Compound, Symmetry, System, Method, Result, measured
Cs2TeBr4I2, C2/m, -, HSEsol, calculated smallest direct gap 2.510 eV, -
Ba2BeN2, I4/mmm, +1.5% uniaxial strain along [100], HSE06, calculated smallest direct gap 1.621 eV, -
Ga2Al3N5, R3m, -, HSE06, calculated smallest direct gap 4.184 eV, "Al0.6Ga0.4N (alloy, wurtzite, P63mc): band gap = 4.72 eV (film, 295 K, optical transmission)"
GaAlBSb3, Cm, -, HSE06, "calculated smallest direct gap 0.984 eV; direction-averaged hole mass mh (harmonic mean) 0.147 m0; Hill-averaged shear modulus GH 44.25 GPa; aggregate Young's modulus Y (VRH) 108.8 GPa; νH 0.229; theoretical Vickers hardness (Hv, empirical model) 6.682 GPa", -
B1 CdO, -, -, HSE06, calculated smallest direct gap 2.147 eV, "smallest direct gap = 2.35 eV (rocksalt, direct optical gap)"
Hg2Mg2STe2Se, Amm2, -, HSE06, calculated smallest direct gap 1.197 eV; direction-averaged hole mass mh (harmonic mean) 0.270 m0, -
InAl2N3, P3m1, -3% uniaxial strain along [0001], HSE06, calculated smallest direct gap 2.571 eV, -
YVO4, P4/nbm, -, HSE06, calculated smallest direct gap 3.745 eV, "YVO4 (I41/amd): optical gap = 4.0 eV (absorption edge, approximate)"
C10H6Se2, P-1, -, HSE06+D3, calculated smallest direct gap 3.223 eV; direction-averaged hole mass mh (harmonic mean) 2.346 m0, -
HfSe3, Cmcm, +1% biaxial strain in the (010) plane, HSE03, calculated smallest direct gap 1.085 eV, -
wurtzite-stannite Cu2ZnSiSe4, -, "+2% biaxial strain in the (010) plane, other dimensions held", GLLB-SC, calculated smallest direct gap 1.409 eV, "unstrained Cu2ZnSiSe4 (wurtz-stannite, Pmn21): smallest direct gap = 2.35 eV (300 K)"
MgCd4Se2Te3, R3m, -, B3PW91, calculated smallest direct gap 1.556 eV, -
Li2TlGaTe4, I-4, "+2% uniaxial strain along [001], other dimensions held", HSE06, calculated smallest direct gap 1.696 eV, -
CdAt2, R-3m, at 0.5 GPa, HSE06+D3, calculated smallest direct gap 2.366 eV, -
CaAu2GeS2Se2, P21212, -, HSE06, calculated smallest direct gap 2.046 eV, -
Al2TaNbO8, Cm, -1% biaxial strain in the (100) plane, HSE06@PBE, calculated smallest direct gap 5.949 eV, -
Ag2Au2SnPbO4, C2, +0.5% biaxial strain in the (001) plane, HSE06, calculated smallest direct gap 1.844 eV, -
C12H10Cl2ZnN2O4, P-1, -1.5% uniaxial strain along [100], DD-PBE0, calculated smallest direct gap 5.510 eV, -
NaAg3ZrS4, P-43m, -, rev-vdW-DF2, calculated smallest direct gap 1.726 eV, -
Rb2LaBiSe4, P2/m, at 1 GPa, PBEsol, calculated smallest direct gap 1.915 eV, -
TaNbO5, Pm, -, GW (G₀W₀@PBE), calculated smallest direct gap 3.661 eV, -
Pt2P3N, P21, -, HSE06, calculated smallest direct gap 1.331 eV, -
In2Al5Sb4As3, R3m, at 2 GPa, GW (G₀W₀@PBEsol), calculated smallest direct gap 1.205 eV, -
PbO2, I4/m, -1.5% uniaxial strain along [110], DSH+SOC, calculated smallest direct gap 2.452 eV, -